{"formula": "tetragonal FeHf2PdSb2", "sg": "I-42d, tetragonal", "xc": "r²SCAN", "5s orbital population per Sb atom (occupied states)": 1.5, "occupied Sb 5s band centre relative to the VBM [eV]": -10.25, "5p orbital population per Sb atom (occupied states)": 3.6, "occupied Sb 5p band centre relative to the VBM [eV]": -3.66}
{"formula": "monoclinic O9P3Te", "sg": "Cc, monoclinic", "xc": "r²SCAN", "electron effective mass for density of states calculations [m_0]": 13, "effective density of states at the conduction band edge at 300 K [cm⁻³]": 1.2e+21, "energy distance to the next-lowest conduction band with the same spin orientation [eV]": 0.00, "opposite-spin CB edge relative to the overall CB minimum [eV]": 1.57, "valence-band hole effective mass [m_0]": 26, "hole density-of-states effective mass [m_0]": 16}
{"formula": "Na2CuMnO4", "sg": "P2/m", "xc": "r2SCAN+U", "largest spin magnetic moment in an atom-centered sphere [μB]": 3.27}
{"formula": "monoclinic C8H12N2O2", "sg": "P21/c, monoclinic", "xc": "r2SCAN+rVV10", "B0 [GPa]": 14}
{"formula": "orthorhombic C3Mg2(001)", "sg": "Pnnm, orthorhombic", "case": "d_slab = 5.6 Å", "xc": "DFT-LDA", "surface ionization potential (IP) [eV]": 3.72}
{"formula": "monoclinic NSr", "sg": "C2/m, monoclinic", "xc": "r²SCAN", "pressure coefficient of the band gap dE_g/dP [meV/GPa]": 26.6, "calculated ∂Eg/∂(ln V) [eV]": -1.08, "calculated slope of the minimum direct gap vs. ln(V/V0) [eV]": -0.45, "d(log moment)/d(log volume)": 0.07, "bulk modulus of elasticity [GPa]": 40.7}
{"formula": "KAgS2O7", "sg": "P-1", "xc": "r²SCAN", "2p orbital population per O atom (occupied states)": 4.8, "occupied O 2p band centre relative to the VBM [eV]": -4.02}
{"formula": "cubic Mn5W", "sg": "F-43m, cubic", "xc": "r²SCAN", "net spin moment [Bohr magnetons per atom]": 0.00}
{"formula": "orthorhombic STe2Zn3", "sg": "Cmc21, orthorhombic", "xc": "PET-OMAD-S (machine-learned potential)", "B0 [GPa]": 56}
{"formula": "SbP4O12", "sg": "P21", "xc": "r²SCAN", "shortest P–O distance [Å]": 1.46, "shortest Sb–O distance [Å]": 2.09}
{"formula": "tetragonal CSc2YZn", "sg": "P4/mmm, tetragonal", "xc": "r²SCAN", "net spin moment [Bohr magnetons per atom]": 0.12}
{"formula": "LuMg2MnH8", "sg": "P-3m1", "xc": "HSE", "calculated minimum direct band gap [eV]": 3.01, "bandgap calculated with spin–orbit coupling (SOC) [eV]": 2.39}
{"formula": "hexagonal Ca4CuRh2Zn", "sg": "P-6m2, hexagonal", "xc": "r2SCAN+rVV10", "plasma frequency ωp [eV]": 3.37, "RMS Fermi velocity [×10⁵ m/s]": 4.21, "product of resistivity and mean free path [×10⁻¹⁶ Ω m²]": 21.2, "ωp,min [eV]": 3.19, "maximum plasma frequency [eV]": 3.71, "ρλ product along the best axis [×10⁻¹⁶ Ω m²]": 19.2}
{"formula": "orthorhombic BaCe2MnN4", "sg": "Cmcm, orthorhombic", "xc": "r²SCAN", "absolute value of eQV_zz/h at the manganese nucleus [MHz]": 33.5, "highest nuclear quadrupole resonance frequency of manganese [MHz]": 9.96}
{"formula": "cubic Al2Mn3O12Si3", "sg": "Ia-3d, cubic", "xc": "r2SCAN+D3", "remark": "D3 may have made this false; in its own antiferromagnetic order", "net spin moment [Bohr magnetons per atom]": 0.00}
{"formula": "tetragonal Al2Pt9V", "sg": "P4/mmm, tetragonal", "xc": "r2SCAN+SOC", "orbital contribution to the V magnetic moment with spins oriented along the c axis [μB]": 0.051, "mL(V) with spins along the a direction [μB]": 0.042}
{"formula": "orthorhombic As2K2Pt", "sg": "Cmcm, orthorhombic", "xc": "r2SCAN+SOC", "remark": "The undoped crystal's own electrons and holes change the coefficient by 10 μV/K or more up to 10¹⁸ per cm³ at 300 K, up to 10²⁰ at 600 K and up to 10²⁰ at 900 K, and the second set's often at heavier doping and lower temperature too. Those values hang on the gap, and on giving electrons and holes the same relaxation time. r2SCAN usually makes a gap too narrow. HSE06 gives these bands a gap of 0.86 eV", "Seebeck coefficient S of the undoped material at 300 K [uV/K]": 105, "Seebeck coefficient S of the undoped material at 600 K [uV/K]": 47, "Seebeck coefficient S of the undoped material at 900 K [uV/K]": 24}
{"formula": "tetragonal BaF2SeSr", "sg": "P4mm, tetragonal", "xc": "r2SCAN+rVV10", "electric field gradient Vzz at Ba [×10²¹ V/m²]": 11.8, "EFG asymmetry parameter η at the Ba site": 0.00, "absolute value of eQV_zz/h at the barium nucleus [MHz]": 67.6, "highest nuclear quadrupole resonance frequency of barium [MHz]": 33.8, "electric field gradient Vzz at Sr [×10²¹ V/m²]": 1.77, "EFG asymmetry parameter η at the Sr site": 0.00}
{"formula": "tetragonal GeRh5Sc2Si2", "sg": "P4/mbm, tetragonal", "xc": "r²SCAN", "reflectivity at 450 nm [%]": 44, "reflectivity at 550 nm [%]": 48, "reflectivity at 633 nm [%]": 51, "reflectivity at 650 nm [%]": 51}
{"formula": "orthorhombic Cu5GaSe6", "sg": "Fmm2, orthorhombic", "xc": "r²SCAN", "plasma frequency ωp [eV]": 2.75, "RMS Fermi velocity [×10⁵ m/s]": 2.92, "product of resistivity and mean free path [×10⁻¹⁶ Ω m²]": 21.2, "ωp,min [eV]": 2.42, "maximum plasma frequency [eV]": 3.06, "ρλ product along the best axis [×10⁻¹⁶ Ω m²]": 18.3}
{"formula": "orthorhombic BBaO3", "sg": "Pnma, orthorhombic", "xc": "r²SCAN", "remark": "the magnetic order is undecided", "net spin moment [Bohr magnetons per atom]": 0.00}
{"formula": "Mn5Al", "sg": "Cmmm", "xc": "r²SCAN", "width of the hyperbolic energy window [eV]": 0.00, "metric chroma (C*)": 3, "lightness L*": 77, "red–green coordinate a*": 1, "b* (yellowness/blueness)": 3, "minimum plasma energy over polarizations [eV]": 3.51}
{"formula": "Ca2MnNbO6", "sg": "P21/m", "xc": "r2SCAN+U", "B0 [GPa]": 157}
{"formula": "rhombohedral IrNiO6Sr3", "sg": "R-3c, rhombohedral", "xc": "r2SCAN+U", "average Sr Bader charge [e]": 1.59, "average Ni Bader charge [e]": 1.22, "average Ir Bader charge [e]": 1.61, "average O Bader charge [e]": -1.27}
{"formula": "V2Mn2Fe2GeSi", "sg": "P-4m2", "xc": "r²SCAN", "average V Bader charge [e]": 1.00, "average Mn Bader charge [e]": -0.21, "average Fe Bader charge [e]": -0.49, "average Ge Bader charge [e]": -0.40, "average Si Bader charge [e]": -0.22}
{"formula": "Cs2GeSe4", "sg": "C2/m", "xc": "r2SCAN and r2SCAN+rVV10", "largest ωLO among the polar modes [1/cm]": 343}
{"formula": "monoclinic NH4Gd(C2O4)2·H2O", "sg": "P2/c, monoclinic", "xc": "r2SCAN+rVV10", "B0 [GPa]": 30}
{"formula": "orthorhombic FeSiTa", "sg": "Cmcm, orthorhombic", "xc": "r²SCAN", "electric field gradient Vzz at Si [×10²¹ V/m²]": -2.83, "EFG asymmetry parameter η at the Si site": 0.57}
{"formula": "beta-O7Si2Tm2", "xc": "r2SCAN+rVV10", "average volume per atom [Å^3/atom]": 12.5, "expt.": "volume 12.69 Å³/atom (293 K, diffraction)"}
{"formula": "monoclinic S4SnW", "sg": "C2/m, monoclinic", "case": "2D slab, 4-layer-thick film", "xc": "rev-vdW-DF2", "remark": "doubtful", "cleaving energy [J/m²]": 0.32}
{"formula": "monoclinic InTiZr2", "sg": "C2/m, monoclinic", "xc": "r²SCAN", "largest spin magnetic moment in an atom-centered sphere [μB]": 1.28}
{"formula": "orthorhombic Ge2Pd", "sg": "Pnnm, orthorhombic", "case": "wavelength: 380, thickness: 10", "xc": "r2SCAN+rVV10, for the best-conducting or the mean polarisation", "remark": "above a zero of ε1 at 1.82 eV that is too damped to count", "energy of the lowest-lying plasmon mode for the most conducting or the mean polarization [eV]": 16.76}